When Sr4Fe3ReO12 [Im-3m, No. 229] is calculated with r2SCAN+U, the Vzz at the Sr nucleus is 5.48 ×10²¹ V/m², the (Vxx − Vyy)/Vzz at the Sr site is 0.00, the magnitude of e²qQ/h at the Sr site is 40.4 MHz, the position of the highest-frequency peak in the strontium NQR spectrum is 6.74 MHz, the Vzz at the Fe nucleus is 10.0 ×10²¹ V/m² and the (Vxx − Vyy)/Vzz at the Fe site is 0.00.
We ran DFT-r2SCAN on Ag2CdSnTe3S [P1, No. 1] and found that its magnetization M is 0.0 μB/atom.
We ran DFT-r2SCAN on PtSnS [Pca21, No. 29] and found that its modulus of rigidity is 67.6 GPa, its Young's modulus is 172 GPa, its ν is 0.27, its D_calc is 9.82 g cm⁻³, its modulus of hydrostatic compression is 126 GPa and its Ranganathan–Ostoja-Starzewski anisotropy index is 0.21. Experiment gives PtSnS (orthorhombic) a density of 10.06 g/cm³ (X-ray density).
We ran DFT-r2SCAN on CuVN2 [I-42d, No. 122] and found that its theoretical bandgap energy is 0.0 eV.
We ran BEEF-vdW on Ba2SrH3O3Br3 [R3, No. 146] (+1% uniaxial strain along [11-20]) and found that its ΔE vs. the undeformed cell is 0.196 meV per atom and its tension-positive uniaxial stress is 0.319 GPa.
When antisite S on the Si sublattice in Ag10Si3S11 [P-1, No. 2] (site 2i at 0.3 0.51 0.3) is calculated with r2SCAN with HSE06 band edges (remark: further charges may be stable), the N_unpaired (q = 0) is 0.00, the N_unpaired (q = -1) is 1 and the N_unpaired (q = -2) is 0.00.
We ran r2SCAN+rVV10 on Rb2KNa3Br6 [C2/m, No. 12] and found that its energy separation between the two highest valence bands is 0.00 eV.
We ran r2SCAN+rVV10 with HSE06 band edges on monoclinic As2Se3(010) covered by hexagonal Hf2S(0001) (remark: this method failed a lab check: a barrier's change between two metals on one substrate) and found that its ΦBn is 1.48 eV and its ΦBp is 0.48 eV.
We ran PBEsol+D3(BJ) on Cd3STe2 [Cmc21, No. 36] (remark: doubtful: it includes the strain energy of another functional's geometry) and found that its heat of formation is -0.4 eV/atom.
When cupromolybdite (Cu3Mo2O9) is calculated with DFT-r2SCAN, the maximum local magnetic moment is 0.68 μB, the magnetization is 0.00 T and the E(lowest non-FM order) − E(FM) is -17 meV per magnetic atom. Measurements on it find an ordered moment of 0.74 μB (for Cu, the largest of the copper sites' moments, at 1.6 K, by neutron diffraction, on a powder).
We ran DFT-r2SCAN on Y2Pt3Al9 [C2/c] and found that its magnetization M is 0.1 μB/atom.
When Ba2YGaTe5 [Cmc21, No. 36] is calculated with a fit to the RPA's screening (on r2SCAN's bands), the inverse screening length is 1.16 Å⁻¹.